Simulation summary

formula	symmetry	system	method	remark	result	lab value
ordered InAs0.75P0.25	P-43m	-	DFT-PBE	-	cell volume per atom 28.8 Å^3/atom	-
layered hexagonal aluminium nitride	P63/mmc	-	PBE+D3(BJ)-ATM	-	static dielectric constant ε_0 22.1	AlN (P63mc): static permittivity = 8.9
Cs2CaSiO4	I-4	-	DFT (r2SCAN)	-	ρ 4.23 g cm⁻³; energy relative to competing phases 9 meV atom⁻¹; cohesive energy (E_coh) 5.10 eV per atom	-
TiBeSi	P-6m2	-	DFT (r2SCAN)	-	ρ 3.73 g cm⁻³; cohesive energy (E_coh) 4.93 eV per atom; DOS at E_F 0.21 per eV per atom	-
Na2Ta3Se9	Amm2	-	DFT (r2SCAN)	-	ρ 6.10 g cm⁻³; cohesive energy (E_coh) 4.40 eV per atom; DOS at E_F 0.18 per eV per atom	-
alpha-caesium chloride	Pm-3m	-	DFT (LDA)	-	static dielectric constant ε_0 7.3	static permittivity = 7.2
BiSbO2I2	Pmma	-	r²SCAN+D4	or more	electron effective mass in the heaviest direction 50 mₑ	-
Ta3W3Al2	R32	-	DFT-PBEsol	-	cell volume per atom 16.1 Å^3/atom	-
Fe4Cr2O9	Cm	-	r²SCAN+U	-	ρ 4.99 g cm⁻³	-
Ti2Rh2SnSb	I-42d	-	DFT-PBEsol	-	formation energy from the elements -0.70 eV per atom	-
BaHI	P4/nmm	-	DFT-PBE	-	ρ 4.97 g cm⁻³; energy relative to competing phases -36 meV atom⁻¹; cohesive energy (E_coh) 3.06 eV per atom	density = 4.8 g/cm³ (PbClF type, 298 K)
CsLiHgCl4	I-4	-	HSEsol	-	cell volume per atom 33.2 Å^3/atom	-
antifluorite dilithium telluride	-	pressurized to 2 GPa	DFT-PBEsol	-	cell volume per atom 20.9 Å^3/atom	Li2Te (Fm-3m) at ambient pressure: volume = 22.93 Å³/atom (diffraction)
Ni2Ga3	P-3m1	-	DFT (r2SCAN)	-	ρ 7.98 g cm⁻³; energy relative to competing phases -41 meV atom⁻¹; cohesive energy (E_coh) 3.99 eV per atom; DOS at E_F 0.26 per eV per atom	-
BaMgPt	Pnma	-	DFT-PBE	-	net magnetization 0.00 Bohr magnetons per atom	-
rutile tin(IV) oxide	P42/mnm	(001) plane strained biaxially by -3%	GW (G0W0@PBE)	-	calculated band gap 2.70 eV	unstrained SnO2 (rutile, P42/mnm): band gap = 3.8 eV (powder, UV-vis-NIR diffuse reflectance)
Na3OsO4	Cmmm	-	DFT (r2SCAN)	-	ρ 5.82 g cm⁻³; energy relative to competing phases 64 meV atom⁻¹; cohesive energy (E_coh) 4.37 eV per atom; DOS at E_F 0.44 per eV per atom	-
BiB3O6 (BIBO)	R3	-	HSE06, of the electrons alone, at long wavelengths	-	Δn 0.176; refractive index n 1.705	BiB3O6 (C2): refractive index = 1.8111 (at 589 nm, middle principal value)
NdMg3	Pm-3m	-	DFT-PBE	4f moments left out	net magnetization 0.00 Bohr magnetons per atom	-
PbGeF4	P4/nmm	-	hybrid DFT (HSE06)	-	calculated band gap 4.84 eV	-
ordered Mg0.5Zn0.5O	P3m1	-	DFT (r2SCAN)	-	ρ 4.28 g cm⁻³; energy relative to competing phases 53 meV atom⁻¹; cohesive energy (E_coh) 4.47 eV per atom	-
AgScP2S6	P-31c	-	the Bethe-Salpeter equation (on r²SCAN's bands)	-	E_b^BSE (lowest singlet exciton) 0.399 eV; energy offset ΔE of the lowest optically bright exciton from the lowest singlet state 142 meV; energy of the first non-dark singlet exciton relative to the lowest singlet 1 meV; singlet–triplet exchange splitting of the lowest exciton 98.9 meV	-
Li2MnN2	P-4m2	-	DFT (r2SCAN)	-	ρ 3.54 g cm⁻³; energy relative to competing phases 248 meV atom⁻¹; cohesive energy (E_coh) 3.58 eV per atom; DOS at E_F 0.46 per eV per atom	-
ScSeF	I4/m	-	DFT (r2SCAN)	-	ρ 4.16 g cm⁻³; cohesive energy (E_coh) 5.32 eV per atom	-
BAs (boron monoarsenide)	P63/mmc	isolated sheet, 1-layer	r²SCAN+rVV10	-	energy of cleavage 0.29 J/m2	-
ZnAl	R-3m	-	DFT (r2SCAN)	-	formation energy from the elements 0.02 eV per atom	-
ordered Sn0.5Ge0.5I2	P2/m	-	HSE06+D3	-	net magnetization 0.00 Bohr magnetons per atom	-
YPb3S4	Pm-3m	-	PET-OMAD-S (machine-learned potential)	-	formation energy from the elements -0.88 eV per atom	-
AgGaP2S6	P2/c	-	hybrid DFT (HSE06)	-	calculated lowest direct bandgap 2.38 eV	-
K2AgF6	C2/m	-	DFT (r2SCAN)	-	ρ 3.72 g cm⁻³; energy relative to competing phases -52 meV atom⁻¹; cohesive energy (E_coh) 3.11 eV per atom	-
Li2CrN2	Pna21	-	DFT (r2SCAN)	-	ρ 3.16 g cm⁻³; cohesive energy (E_coh) 3.93 eV per atom; DOS at E_F 0.09 per eV per atom	-
CsFeF4	I41/a	-	r²SCAN+U	-	maximum local magnetic moment 3.88 μ_B; net magnetization 0.00 T; energy gain of the FM state over the most stable alternative spin configuration -1 meV per magnetic atom	-